Simulation summary

r²SCAN+U gives TiW(PO4)3 in R3c a pressure coefficient of the band gap dE_g/dP of 26.7 meV/GPa, a calculated volumetric deformation potential of the energy gap of -1.69 eV, a calculated direct band gap deformation potential ∂E_g,dir/∂ln V of -1.70 eV, a logarithmic volume derivative of the magnetic moment of -0.01 and a bulk modulus of elasticity of 63.4 GPa.

r²SCAN gives Ba3SnGe2O8 in P-3m1 a pressure coefficient of the band gap dE_g/dP of -52.5 meV/GPa, a calculated volumetric deformation potential of the energy gap of 3.91 eV, a calculated direct band gap deformation potential ∂E_g,dir/∂ln V of 1.77 eV and a bulk modulus of elasticity of 74.5 GPa.

r²SCAN gives SrMg2P2 in P-3m1 a pressure coefficient of the band gap dE_g/dP of -13.0 meV/GPa, a calculated volumetric deformation potential of the energy gap of 0.76 eV, a calculated direct band gap deformation potential ∂E_g,dir/∂ln V of 0.15 eV and a bulk modulus of elasticity of 58.2 GPa.

r²SCAN+U gives Ca2Fe22O33 in P1 a pressure coefficient of the band gap dE_g/dP of -11.4 meV/GPa, a calculated volumetric deformation potential of the energy gap of 1.93 eV, a calculated direct band gap deformation potential ∂E_g,dir/∂ln V of 1.67 eV, a logarithmic volume derivative of the magnetic moment of 0.11 and a bulk modulus of elasticity of 169 GPa.

r²SCAN predicts that lead vanadate fluorapatite (Pb5V3O12F) has a pressure coefficient of the band gap dE_g/dP of -40.3 meV/GPa, a calculated volumetric deformation potential of the energy gap of 2.50 eV and a bulk modulus of elasticity of 62.0 GPa.

r²SCAN+rVV10 predicts that C4H4N4Cl2 in P21/c has a pressure coefficient of the band gap dE_g/dP of -76.3 meV/GPa, a calculated volumetric deformation potential of the energy gap of 1.09 eV, a calculated direct band gap deformation potential ∂E_g,dir/∂ln V of 1.80 eV and a bulk modulus of elasticity of 14.3 GPa.

r²SCAN+rVV10 predicts that TlPrTe2 in R-3m (remark: 4f levels left out) has a pressure coefficient of the band gap dE_g/dP of -157 meV/GPa, a calculated volumetric deformation potential of the energy gap of 5.29 eV, a calculated direct band gap deformation potential ∂E_g,dir/∂ln V of 3.47 eV and a bulk modulus of elasticity of 33.6 GPa.

r²SCAN+U predicts that Ba3NiRu2O9 in P6_3/mmc has a pressure coefficient of the band gap dE_g/dP of -4.4 meV/GPa, a calculated volumetric deformation potential of the energy gap of 0.53 eV, a calculated direct band gap deformation potential ∂E_g,dir/∂ln V of 0.67 eV, a logarithmic volume derivative of the magnetic moment of 0.21 and a bulk modulus of elasticity of 122 GPa.

r²SCAN predicts that Zn4P6N12S in I-43m has a pressure coefficient of the band gap dE_g/dP of 47.8 meV/GPa, a calculated volumetric deformation potential of the energy gap of -7.90 eV, a calculated direct band gap deformation potential ∂E_g,dir/∂ln V of -8.27 eV and a bulk modulus of elasticity of 165 GPa.

r²SCAN+rVV10 gives La6CrGe2Se14 in P1 a pressure coefficient of the band gap dE_g/dP of -18.3 meV/GPa, a calculated volumetric deformation potential of the energy gap of 1.04 eV, a calculated direct band gap deformation potential ∂E_g,dir/∂ln V of 0.66 eV, a logarithmic volume derivative of the magnetic moment of 0.08 and a bulk modulus of elasticity of 56.9 GPa.

r²SCAN gives Gd2O2Se in P-3m1 a pressure coefficient of the band gap dE_g/dP of 22.6 meV/GPa, a calculated volumetric deformation potential of the energy gap of -2.56 eV, a calculated direct band gap deformation potential ∂E_g,dir/∂ln V of -2.79 eV, a logarithmic volume derivative of the magnetic moment of 0.02 and a bulk modulus of elasticity of 113 GPa.

r²SCAN predicts that SrGeN2 in I-42d has a pressure coefficient of the band gap dE_g/dP of 43.5 meV/GPa, a calculated volumetric deformation potential of the energy gap of -4.85 eV, a calculated direct band gap deformation potential ∂E_g,dir/∂ln V of -4.85 eV and a bulk modulus of elasticity of 111 GPa.

r²SCAN+rVV10 gives Rb2AgNbS4 in Fddd a pressure coefficient of the band gap dE_g/dP of 3.0 meV/GPa, a calculated volumetric deformation potential of the energy gap of -0.06 eV, a calculated direct band gap deformation potential ∂E_g,dir/∂ln V of 0.20 eV and a bulk modulus of elasticity of 19.3 GPa.

r²SCAN gives Mg2Be3(PO4)3(OH)·6H2O in P6_3 a pressure coefficient of the band gap dE_g/dP of 117 meV/GPa, a calculated volumetric deformation potential of the energy gap of -7.12 eV, a calculated direct band gap deformation potential ∂E_g,dir/∂ln V of -7.12 eV and a bulk modulus of elasticity of 61.0 GPa.

r²SCAN predicts that Cu5O2(SeO3)2Cl2 in P21/c has a pressure coefficient of the band gap dE_g/dP of 13.0 meV/GPa, a calculated volumetric deformation potential of the energy gap of -0.45 eV, a logarithmic volume derivative of the magnetic moment of 0.02 and a bulk modulus of elasticity of 34.3 GPa.

r²SCAN gives CdZn4Se5 in R3m a pressure coefficient of the band gap dE_g/dP of 45.2 meV/GPa, a calculated volumetric deformation potential of the energy gap of -2.77 eV, a calculated direct band gap deformation potential ∂E_g,dir/∂ln V of -2.77 eV and a bulk modulus of elasticity of 61.4 GPa.

r²SCAN+U gives LaCrO3 in Pm-3m a pressure coefficient of the band gap dE_g/dP of -14.0 meV/GPa, a calculated volumetric deformation potential of the energy gap of 2.82 eV, a calculated direct band gap deformation potential ∂E_g,dir/∂ln V of -1.09 eV, a logarithmic volume derivative of the magnetic moment of 0.24 and a bulk modulus of elasticity of 202 GPa. Experimentally, LaCrO3 (Pnma) has a bulk modulus of 188 GPa (high-pressure neutron powder diffraction at room temperature).

r²SCAN predicts that Li2ZnCl4 in Fd-3m has a pressure coefficient of the band gap dE_g/dP of 62.9 meV/GPa, a calculated volumetric deformation potential of the energy gap of -2.27 eV, a calculated direct band gap deformation potential ∂E_g,dir/∂ln V of -2.27 eV and a bulk modulus of elasticity of 36.1 GPa.

r²SCAN predicts that Al8Ta6O27F in P1 has a pressure coefficient of the band gap dE_g/dP of 5.8 meV/GPa, a calculated volumetric deformation potential of the energy gap of -1.24 eV and a bulk modulus of elasticity of 212 GPa.

r²SCAN+U gives Y2MnHfO6 in P21/c a pressure coefficient of the band gap dE_g/dP of -40.9 meV/GPa, a calculated volumetric deformation potential of the energy gap of 5.77 eV, a logarithmic volume derivative of the magnetic moment of 0.04 and a bulk modulus of elasticity of 141 GPa.

r²SCAN+rVV10 gives C4H4CdN6S4 in C2/c a pressure coefficient of the band gap dE_g/dP of -117 meV/GPa, a calculated volumetric deformation potential of the energy gap of 2.37 eV, a calculated direct band gap deformation potential ∂E_g,dir/∂ln V of 2.05 eV and a bulk modulus of elasticity of 20.3 GPa.

r²SCAN+rVV10 gives GeSeF in C2/m a pressure coefficient of the band gap dE_g/dP of -233 meV/GPa, a calculated volumetric deformation potential of the energy gap of 2.62 eV, a calculated direct band gap deformation potential ∂E_g,dir/∂ln V of 1.00 eV and a bulk modulus of elasticity of 11.3 GPa.